Compound  Symmetry  Case  Functional  Remark  Result  measured
CuTe2  Pa-3  -  r2SCAN  -  plasma frequency ωp 3.3 eV; rms Fermi velocity 0.42 ×10⁶ m/s; N_↑(EF) + N_↓(EF) 0.57 per eV per atom; electron-phonon coupling strength 0.61; transport e-ph coupling strength (λtr) 0.65; phonon energy at which the cumulative transport electron-phonon coupling reaches half its total 8.3 meV  electron–phonon coupling constant = 0.5 (by McMillan's formula, from Tc and the Debye temperature)
PtP2O6  Pmna  N on O's site, site 4g at 0.25 0.35 0.25  r²SCAN with HSE06 band edges  further charges may be stable  trap level Et − Ev (0/−) 1.35 eV; trap depth Ec − Et (0/−) 3.04 eV  -
Sc7BBr12  R-3, rhombohedral  -  r²SCAN+rVV10  -  electric field gradient Vzz at B 0.01 ×10²¹ V/m²; ηQ(B) 0.06; magnitude of e²qQ/h at the B site 0.0097 MHz; highest pure quadrupole resonance frequency of boron 0.0049 MHz  -
ZnSnPSb  Cc, monoclinic  -  PBEsol  -  softest optical mode frequency at q = 0 (negative if unstable) 54.78 cm-1  -
molybdenum cobalt phosphide MoCoP  Pnma, orthorhombic  -  r2SCAN  -  square root of the Fermi-surface average of v_F² 2.57 10⁵ m/s; ωp,a 1.54 eV; ωp,b 2.71 eV; c-axis plasma frequency 2.37 eV  -
Cu3Nb2O8  P-1  at 600 K  r2SCAN  -  cubic anharmonicity of the forces at classical thermal amplitudes as a percentage of the harmonic term 23; four-phonon share of heat-carrying phonon scattering in per cent 27; coherence contribution to lattice thermal conductivity in percent 32  -
Ga2Zr2O7/4H-SiC interface  -  -  r²SCAN with hybrid band edges  a learned potential made the glass  valence band offset (VBO, barrier for holes from the semiconductor into the insulator) 2.279 eV  -
YbCmTe3  Cmcm, orthorhombic  -  r²SCAN+rVV10  -  m(Yb) -0.49 μB; Cm local moment mCm 6.85 μB  -
Li2TlAlTe4  I-4  -  r²SCAN+rVV10 shifted to the HSE06 gap  -  long-wavelength index of refraction 2.71; optical permittivity ε_opt 7.34; n at 589 nm 3.67; Δn (long-wavelength limit) 0.020; Δn at 589 nm 0.218; photon energy at which the direct absorption coefficient reaches 1 μm⁻¹ 2.00 eV  -
Y3CuGeSe7  P63  N on Se's site, site 6c at 0.09 0.57 0.75  r²SCAN with HSE06 band edges  further charges may be stable  number of unpaired electrons in the 0 charge state 1; number of unpaired electrons in the -1 charge state 0.00  -
Sc2Pt3In2  C2/m  -  r2SCAN  -  shortest Sc–Pt bond length 2.70 Å; shortest Pt–In bond length 2.80 Å  -
C14H12MnN2O6  P21/c, monoclinic  -  r²SCAN+rVV10 shifted to the HSE06 gap  -  theoretical energy difference ΔE (absorption onset minus band gap) 0.06 eV; photon energy at which the direct absorption coefficient reaches 10 μm⁻¹ 2.88 eV; α_dir(589 nm) 0.00 per μm; ideal solar cell efficiency η (thickness L = 0.5 μm, direct absorption) 8.1 %  -
CdSn4(PO4)6  R-3, rhombohedral  -  r2SCAN  -  average volume per atom 13.2 A^3/atom  -
BaSn  Cmcm  -  r2SCAN  -  electrical resistivity along the a axis at 300 K 65 uOhm cm; ρ (I ∥ b) at 300 K 300 uOhm cm; ρc(300 K) 39 uOhm cm  -
FeNb2S6  Cc  -  PET-OMat-S (machine-learned potential)  doubtful: it includes the strain energy of another functional's geometry  E_f -0.80 eV atom⁻¹  -
iron aluminum silicide Fe4Al3Si  P4/mmm, tetragonal  spin-restricted  r2SCAN  -  E_f -0.16 eV atom⁻¹  -
hafnium nitride Hf3N4  C2/m, monoclinic  -  r2SCAN  -  phonon cutoff frequency 783 cm-1; mean phonon frequency 364 cm-1; Debye temperature from the first moment of the phonon density of states 698 K; largest gap in the vibrational density of states (VDOS) 0 cm-1; zero-point energy (ZPE) 67.6 meV per atom; cv at 298 K 0.222 J g⁻¹ K⁻¹  -
lutetium scandium selenide LuScSe4  P4mm, tetragonal  3/3 SL  r2SCAN  -  density 6.992 g/cm^3; nearest-neighbor distance averaged over all atoms 2.838 Å; lattice constant a 3.982 Å; c lattice constant 24.08 Å; average distance between Lu and its 9 nearest neighbours 2.956 Å; average distance between Sc and its 9 nearest neighbours 2.909 Å  -
HfS2  R-3m  interstitial H, in the growth that favours it most  r²SCAN+rVV10 with HSE06 band edges  further charges may be stable  formation energy with the Fermi level at midgap 0.83 eV  -
silver vanadium oxide Ag3VO4  R3c, rhombohedral  -  DD-r²SCANH with spin-orbit coupling  -  theoretical bandgap 2.74 eV  -
zirconium selenide ZrSe3  P21/m, monoclinic  uniaxially strained by -1% along [010]  HSE06+D3(BJ)  -  softest optical mode frequency at q = 0 (negative if unstable) 51.00 cm-1  -
copper iron antimonide CuFeSb  P4/nmm, tetragonal  (100) slab, film thickness 5.8 Å  HSE06  -  work function φ 4.35 eV  -
Cu6GaSi  P-6m2  -  r2SCAN  -  stiffness matrix element C11 224 GPa; stiffness matrix element C12 125 GPa; stiffness matrix element C13 110 GPa; stiffness matrix element C33 272 GPa; stiffness matrix element C44 56.4 GPa  -
YScAl6  P-6m2  -  r2SCAN  -  CIE L* 81; CIELAB a* 1; CIELAB b* (+ yellow, − blue) -2; CIELAB chroma C* 2  -
ordered Mg0.5Zn0.5S0.5Se0.5  Pmm2, orthorhombic  +2% biaxial strain parallel to (001)  HSE06  -  theoretical smallest direct gap 3.101 eV; strain energy 3.543 meV per atom; mean in-plane normal stress in the tension-positive convention 1.301 GPa  -
ZnSc2S4 thiospinel  -  Sc self-interstitial, defect formation energy minimized over growth conditions  r²SCAN with HSE06 band edges  further charges may be stable  formation energy with the Fermi level at midgap -0.67 eV  -
CaHAsO4·2H2O  Cc  -  r²SCAN and r²SCAN+rVV10  -  static εr 6.5  -
zirconium zinc carbide Zr3ZnC2  P63/mmc, hexagonal  -  r2SCAN  -  average Bader charge of Zr 1.76 e; average Bader charge of Zn -1.04 e; average Bader charge of C -2.12 e  -
inverse perovskite Yb3AlC  -  -  SevenNet-0 (machine-learned potential)  -  average volume per atom 25.5 A^3/atom  -
WSSe  P-3m1, trigonal  -2.4% (0001) biaxial strain, out-of-plane dimension fixed  GFN1-xTB (tight binding)  -  strain energy 15.20 meV per atom; mean in-plane normal stress in the tension-positive convention -5.936 GPa  -
SrCdO2  P4/mmm  -  r2SCAN  -  bulk modulus K 113 GPa  -
P-4m2 AlInP2(112) [zincblende (110)] on Cmc21 Ag5SbS4(010)  -  -  r²SCAN+rVV10 with HSE06 band edges  -  valence band lineup (film measured from the substrate) -0.02 eV; conduction band lineup (film measured from the substrate) 0.68 eV  -